Crystal; Symmetry; Case; Theory; Remark; Result; measured
Hf2RhAu3; P4mm; -; r²SCAN; -; phonon energy at which the cumulative resistivity at 77 K reaches 50% of its total 6.8 meV; -
hexagonal Ga₂S₃; -; -; r²SCAN; signs depend on the cell's orientation; "piezoelectric modulus e14 0.05 C/m2; piezoelectric modulus e15 0.09 C/m2; piezoelectric modulus e31 -0.14 C/m2; piezoelectric modulus e33 0.07 C/m2"; -
bismuth indium sulfide Bi₄In₂S₉; P-3c1, no. 165; bismuth vacancy, 4d (1/3, 2/3, z) with z = 0.02; r2SCAN+rVV10 with HSE06 band edges; further charges may be stable; "(+1/-1) transition level above the valence band 0.30 eV; (+1/-1) transition level below the conduction band 0.96 eV; (-1/-3) transition level above the valence band 0.35 eV; (-1/-3) transition level below the conduction band 0.90 eV"; -
strontium cobalt oxide SrCoO₃; R-3m, no. 166; -; r2SCAN+U; -; "μ0M 0.63 T; Fermi-level spin polarization -9 %"; SrCoO3 (cubic perovskite, Pm-3m): saturation moment per atom 0.5 μB
cadmium tin bromide CdSnBr₆; R-3, no. 148; -; PET-OMAD-S (machine-learned potential); -; bulk modulus 23 GPa; -
La₄PdPtAl₂ intermetallic; Pmm2, no. 25; -; r²SCAN; -; formation energy from the elements -0.7 eV per atom; -
rubidium scandium oxide RbScO₂; R-3m, no. 166; -; HSE; -; computed band gap Eg 4.9 eV; -
lanthanum iridium sulfide La₂IrS₅; Pbam, no. 55; -; HSE; -; maximum absolute site-projected moment within Ir spheres 0.30 μ_B; -
strontium cobalt fluoride SrCoF₆; R-3, no. 148; -; r2SCAN+U; -; bulk modulus 24 GPa; -
calcium gallium phosphide Ca₃Ga₂P₄; C2/c, no. 15; (10-1) facet, Ga-terminated, with CaP beneath, from the bulk band edges; HSE; -; CBM depth below vacuum 2.4 eV; -
Ti₃Cu₄Ga₂ intermetallic; P-62m, no. 189; -; GGA-PBEsol; -; "density of states within about 0.2 eV of the Fermi energy 0.668 states/eV per atom; shear modulus (VRH average) 53.64 GPa; Hill Young's modulus EH 143.3 GPa; elastic stiffness c11 223.1 GPa; elastic stiffness c12 81.96 GPa; elastic stiffness c13 135.9 GPa"; -
NiIrZn intermetallic; I4mm, no. 107; -; r²SCAN; -; "mean atoms-in-molecules (AIM) charge on Ni 0.08 e; mean atoms-in-molecules (AIM) charge on Ir -0.45 e; mean atoms-in-molecules (AIM) charge on Zn 0.37 e"; -
lanthanum copper antimonide La₂CuSb₄; P-4m2, no. 115; -; PBEsol + spin-orbit coupling; -; "plasma frequency along the a axis 5.2 eV; Drude plasma energy ħω_p in the c direction 1.6 eV"; -
Y3P2Se; P-3m1; -; r²SCAN; -; formation energy from the elements -2.0 eV per atom; -
Na5AsS4Cl2; Amm2; -; r2SCAN+rVV10; -; "effective electron mass in the b direction 0.96 mₑ; effective electron mass in the a direction 1.2 mₑ; effective mass of electrons along the crystallographic c axis 4.8 mₑ"; -
TlSr₂AtO₆; R3, no. 146; -; r²SCAN; -; "energy above the convex hull 0.0 meV atom⁻¹; crystal density 7.33 g/cm3; E_form (SOC) -1.586 eV per atom"; -
CuInSe2; I-42m; -; r2SCAN+rVV10; without LO-TO splitting; ω_max(Γ) 305 cm^-1; CuInSe2 (I-42d): highest zone-centre phonon 212 cm⁻¹ (unpolarised far-infrared reflectivity)
calcium lanthanum boride CaLaB₁₂; P4/mmm, no. 123; -; r²SCAN; -; "Bader volume averaged over Ca sites 13.2 Å3; Bader volume averaged over La sites 19.7 Å3; Bader volume averaged over B sites 9.1 Å3"; -
Pt₂Ag₅ intermetallic; -; (100)-oriented film, around 9 Å thick, {310} surface in the parent cubic setting, substitutional Hg on the outermost Ag sites; r²SCAN; doubtful; density of states within about 0.2 eV of the Fermi energy 0.401 states/eV per atom; -
ZrS2; R-3m; +1% biaxial strain in the (0001) plane; DFT-LDA; -; "E_strain 2.288 meV atom⁻¹; mean biaxial stress (tension positive) 1.663 GPa"; -
cerium mercury indium bromide CeHg₂In₃Br₆; C2/m, no. 12; -; r2SCAN+U; -; computed band gap Eg 0.0 eV; -
BaSnS3; P21/c; -; r2SCAN+rVV10; -; formation energy from the elements -1.3 eV per atom; -
low clinoenstatite MgSiO₃; -; conduction electrons; r2SCAN + spin-orbit coupling; -; "S at carrier concentration 1e+18 cm⁻³ and T = 600 K -478 μV/K; S at carrier concentration 1e+19 cm⁻³ and T = 600 K -283 μV/K; S at carrier concentration 1e+20 cm⁻³ and T = 600 K -112 μV/K"; -
In–Zn–Sn–Ga–O glass (11.7 at.% In, 11.7 at.% Zn, 10.1 at.% Sn, 6.9 at.% Ga and 59.7 at.% O); -; -; r2SCAN with HSE06's shift; a learned potential made the glass; refractive index at 633 nm 2.065; -